What is the electron affinity of cadmium? It is zero or negative, since the atom doesn't bind an extra electron. Nickel has an electron affinity of 1.16 eV. What is the electron affinity of selenium? It is 2.02 eV.